DFT results

Calculations on In2TeSe4 [I4/m] with HSE06 yield a computed lowest direct bandgap of 2.21 eV.
Calculations on KMoO2 [R-3m] with r²SCANh yield a computed lowest direct bandgap of 2.83 eV, a computed band gap with SOC of 2.80 eV, a density of 5.19 g/cc and a decomposition energy (negative if stable) of 188 meV per atom.
With GW (G0W0 from r²SCAN), we obtain for ordered Hg0.5Zn0.5S [Cm] a computed lowest direct bandgap of 1.61 eV, a QP renormalization factor Z_VBM of 0.75, a Z factor at the conduction band edge of 0.78, a computed band gap with SOC of 1.60 eV and a computed minimum direct band gap with spin-orbit coupling of 1.60 eV.
With HSE06, we obtain for CdZn3S4 [P-43m] a computed lowest direct bandgap of 2.95 eV. Experiment gives Cd0.25Zn0.75S (alloy, P63mc) a band gap of 3.2 eV (film, optical absorption).
Calculations on ZnSiP [Cm] with HSE06 yield a computed lowest direct bandgap of 0.66 eV, a computed band gap with SOC of 0.17 eV and a computed minimum direct band gap with spin-orbit coupling of 0.66 eV.
Calculations on Tl2AgIn3F12 [R-3m] with r2SCAN yield a computed lowest direct bandgap of 3.77 eV and a computed band gap with SOC of 3.60 eV.
Calculations on Tl3YNp2Se6 [C2/m] with HSE06 yield a computed lowest direct bandgap of 2.25 eV.
With r2SCAN, we obtain for LuPaO4 [P4/mmm] a computed lowest direct bandgap of 2.78 eV and a computed band gap with SOC of 2.43 eV.
Calculations on C16H12Ca3N2O16 [P-1] with HSE06 yield a computed lowest direct bandgap of 4.31 eV and a computed band gap with SOC of 4.28 eV.
Calculations on BaCa2CuF8 [P-1] with HSE06 yield a computed lowest direct bandgap of 5.54 eV.
With HSE06, we obtain for ZnRh2Se4 [Fd-3m] a computed lowest direct bandgap of 1.51 eV and a computed band gap with SOC of 1.27 eV.
Calculations on MnCr2Se3S [Cm] with HSE06 yield a computed lowest direct bandgap of 1.60 eV.